Computed values

crystal & symmetry & case & experiment & method & remark & result \\
\hline
Al$_{3}$GaAs$_{2}$Sb$_{2}$ & C2 & - & - & r2SCAN meta-GGA & - & hole effective mass (harmonic mean over directions) 0.229 m_0; max. Γ phonon freq. (computed cell) 356.4 cm⁻¹; Al$_{2}$AsSb–Ga$_{2}$AsSb mixing energy (I-42d endmembers as reference) 2.912 meV/atom \\
RhIn$_{2}$ & Fmmm & - & - & DFT (PBEsol) & doubtful: it relaxed to a cell whose proportions differ from the given one's by over 8% & bulk modulus B$_{0}$ 107 GPa \\
cubic Ag$_{3}$PO$_{4}$ & - & - & - & r2SCAN meta-GGA & - & high-frequency dielectric constant ε$_{∞}$ (r2SCAN) 4.10 \\
YCuOSe & P4/nmm & conduction electrons & - & r2SCAN + SOC & - & peak thermoelectric power factor per relaxation time at 600 K 22 ×10¹⁰ W/(m K² s); peak thermoelectric power factor per relaxation time at 900 K 48 ×10¹⁰ W/(m K² s) \\
Zr$_{2}$S & Pnnm & - & - & r2SCAN meta-GGA & - & mean atomic volume 18.7 Å³ per atom \\
SbSiTe3 & R-3, rhombohedral & Sb monovacancy (V_Sb), growth conditions most conducive to defect formation & - & r2SCAN+rVV10 with HSE06 band edges & From another starting structure this defect rearranged the whole cell, so a lower form exists, its energies are upper limits, and its levels may be wrong & defect formation enthalpy with the Fermi energy at midgap -0.26 eV \\
Ca4Sb2S & I-42d & electrons & - & HSE06 + SOC & - & maximum S²σ/τ at 300 K for abs(S) ≥ 100 μV/K 10 ×10¹⁰ W/(m K² s) \\
ordered GaSe$_{0.75}$S$_{0.25}$ & C2/m & 2D sheet, 2L & - & r2SCAN+D3(BJ) & - & cleavage energy 0.27 J m-2 \\
K$_{3}$Na$_{2}$Sr$_{3}$Nb$_{4}$Mo$_{4}$O$_{24}$ & P-43m & - & - & PBEsol+DMFT at 600 K & - & proportion of states on the magnetic ions at the poorer edge of the DMFT band gap, defined as 0 if the gap is absent or set by a broad band 0.00 % \\
YSn$_{3}$–GaN(0001) interface & - & - & - & r2SCAN with HSE06 band edges & this method failed its lab check & Φ$_{Bn}$ 1.24 eV; Φ$_{Bp}$ 1.91 eV \\
RhPSe & P2$_{1}$3 & - & - & HSE06 + SOC & - & thermopower of the undoped material at 900 K assuming DOS-proportional scattering 918 uV/K \\
Ca5TaN5 & Pbcm & at 300 K & - & r2SCAN meta-GGA & - & median phonon mean free path for heat conduction 32 nm; median group velocity of heat-carrying phonons 3.1 km s⁻¹; median τ of heat-carrying phonons 8.6 ps \\
HoHg(110) (Pm-3m)/CuAlS$_{2}$(110) (I-42d) interface & - & - & - & r2SCAN+rVV10 & - & shortest interfacial contact distance 2.72 Å; interfacial dipole shift -0.72 eV \\
Ba4RhO2 & Cmcm & - & - & r2SCAN+rVV10 & - & small-sphere absorption in water over the 400–700 nm range 23 μm²/μm³; small-sphere absorption in water over the 700–1350 nm range 3.7 μm²/μm³ \\
chalcopyrite ZnSnAs$_{2}$ & - & (001) plane strained biaxially by -0.5% & unstrained ZnSnAs2 (I-42d): volume 25.04 Å³/atom (diffraction) & HSE12s & - & mean atomic volume 25.2 Å³ per atom \\
YRh$_{5}$Sb$_{2}$ & Immm & antimony-121 Mössbauer spectra & - & r2SCAN meta-GGA & - & Sb isomer shift relative to InSb 2.48 mm/s; e²qQ for Sb -5.16 mm/s; principal EFG component V$_{zz}$ at the Sb site 11.8 ×10²¹ V/m²; η$_{Q}$(Sb) 0.76 \\